tetragonal W7Ta (No. 115)
functional: PBEsol
lowest ω_opt(Γ) (< 0 if imaginary): 101.3 1/cm
phonon-limited basal-plane resistivity at 300 K: 18.50 uOhm cm
phonon-limited resistivity along the c axis at 300 K: 16.37 uOhm cm
λ: 0.233
mean free path of electrons at 300 K: 10.62 nm

tetragonal InBN2 (No. 115), (001)-plane biaxial strain: -3%, cell clamped out of plane
functional: PBEsol
lowest ω_opt(Γ) (< 0 if imaginary): 244.6 1/cm

Mo3Al (Pm-3m)
functional: r2SCAN
lowest ω_opt(Γ) (< 0 if imaginary): 153.7 1/cm

YScInN3 (Imm2)
functional: PET-OMat-S (machine-learned potential)
lowest ω_opt(Γ) (< 0 if imaginary): 116.4 1/cm

rhombohedral CaCN2 (No. 166)
functional: PBEsol
lowest ω_opt(Γ) (< 0 if imaginary): 249.1 1/cm
average lattice thermal conductivity at 300 K: 16.10 W m⁻¹ K⁻¹
basal-plane (⊥ c) lattice thermal conductivity at T = 300 K: 15.73 W m⁻¹ K⁻¹
c-axis lattice thermal conductivity at 300 K: 16.83 W m⁻¹ K⁻¹
average lattice thermal conductivity of the isotopically pure crystal at 300 K: 16.31 W m⁻¹ K⁻¹

cubic ZrPtGe (No. 216)
functional: SevenNet-l3i5 (machine-learned potential)
lowest ω_opt(Γ) (< 0 if imaginary): 169.6 1/cm

cubic Rb2SiF6 (No. 225)
functional: PBEsol
lowest ω_opt(Γ) (< 0 if imaginary): 65.62 1/cm

β-Sn (I41/amd), +2.4% biaxial strain in the (001) plane
functional: GFN1-xTB (tight binding)
lowest ω_opt(Γ) (< 0 if imaginary): -53.69 1/cm

hexagonal Zr2RuC (No. 194)
functional: MACE-MPA-0 (machine-learned potential)
lowest ω_opt(Γ) (< 0 if imaginary): 42.05 1/cm

tetragonal TiMo2 (No. 139)
functional: PBE
lowest ω_opt(Γ) (< 0 if imaginary): 215.0 1/cm

tetragonal CdZnS2 (No. 115), -1.2% biaxial strain parallel to (001)
functional: PBE+D3(BJ)
lowest ω_opt(Γ) (< 0 if imaginary): 52.21 1/cm

HfNbC2 (P4/mmm)
functional: PBE
lowest ω_opt(Γ) (< 0 if imaginary): 184.8 1/cm

Cu3AsS4 (I-42m)
functional: PBEsol
lowest ω_opt(Γ) (< 0 if imaginary): 77.30 1/cm

tetragonal Mg4As2Se (No. 123)
functional: PET-OMat-S (machine-learned potential)
lowest ω_opt(Γ) (< 0 if imaginary): 46.40 1/cm

trigonal AlNbCP (No. 156)
functional: PBEsol
lowest ω_opt(Γ) (< 0 if imaginary): 156.7 1/cm
phonon-limited basal-plane resistivity at 300 K: 32.26 uOhm cm
phonon-limited resistivity along the c axis at 300 K: 16.56 uOhm cm
λ: 0.391
mean free path of electrons at 300 K: 6.835 nm

Zr2P2S (P-3m1)
functional: PBEsol
remark: doubtful: it relaxed to a cell whose proportions differ from the given one's by over 8%
lowest ω_opt(Γ) (< 0 if imaginary): 28.57 1/cm

monoclinic Ga2Al2As3Sb (No. 6)
functional: PBEsol
lowest ω_opt(Γ) (< 0 if imaginary): 58.08 1/cm

hexagonal VP2 (No. 191)
functional: PET-OMat-S (machine-learned potential)
lowest ω_opt(Γ) (< 0 if imaginary): -226.6 1/cm

KO3Br (R3m), +2.4% biaxial strain in the (0001) plane
functional: PBEsol
lowest ω_opt(Γ) (< 0 if imaginary): 90.07 1/cm

Pb3GeTeSe3 (Cm)
functional: PBE
lowest ω_opt(Γ) (< 0 if imaginary): -29.57 1/cm

trigonal Cu2InGaO4 (No. 164)
functional: PBE+U
lowest ω_opt(Γ) (< 0 if imaginary): 39.60 1/cm

tetragonal Ru2GeSi (No. 123)
functional: PBE
lowest ω_opt(Γ) (< 0 if imaginary): 107.6 1/cm

cubic ZnSe, +1% biaxial strain parallel to (111)
functional: PBEsol
lowest ω_opt(Γ) (< 0 if imaginary): 205.6 1/cm
average lattice thermal conductivity at 300 K: 18.85 W m⁻¹ K⁻¹
basal-plane (⊥ c) lattice thermal conductivity at T = 300 K: 18.64 W m⁻¹ K⁻¹
c-axis lattice thermal conductivity at 300 K: 19.27 W m⁻¹ K⁻¹
average lattice thermal conductivity of the isotopically pure crystal at 300 K: 19.84 W m⁻¹ K⁻¹
lab value: ZnSe (F-43m): thermal conductivity = 0.2 W/(cm K) (300 K, n-type, approximate); unstrained ZnSe (F-43m): thermal conductivity = 18 W/(m K) (polycrystal, CVD); unstrained ZnSe (cubic, F-43m): thermal conductivity = 18 W/(m K) (single crystal)

α-Ti (No. 194), (0001)-plane biaxial strain: -2.4%, cell clamped out of plane
functional: PBEsol
lowest ω_opt(Γ) (< 0 if imaginary): 120.2 1/cm
phonon-limited basal-plane resistivity at 300 K: 44.78 uOhm cm
phonon-limited resistivity along the c axis at 300 K: 39.33 uOhm cm
λ: 0.561
mean free path of electrons at 300 K: 2.966 nm
lab value: unstrained Ti (P63/mmc): resistivity = 45.35 μΩ cm (single crystal, in the basal plane, 273 K), electron–phonon coupling constant = 0.38 (by McMillan's formula, from Tc and Debye temperature, mu* = 0.13); unstrained Ti (hexagonal, P63/mmc): resistivity = 48 μΩ cm (single crystal, along c, 298 K)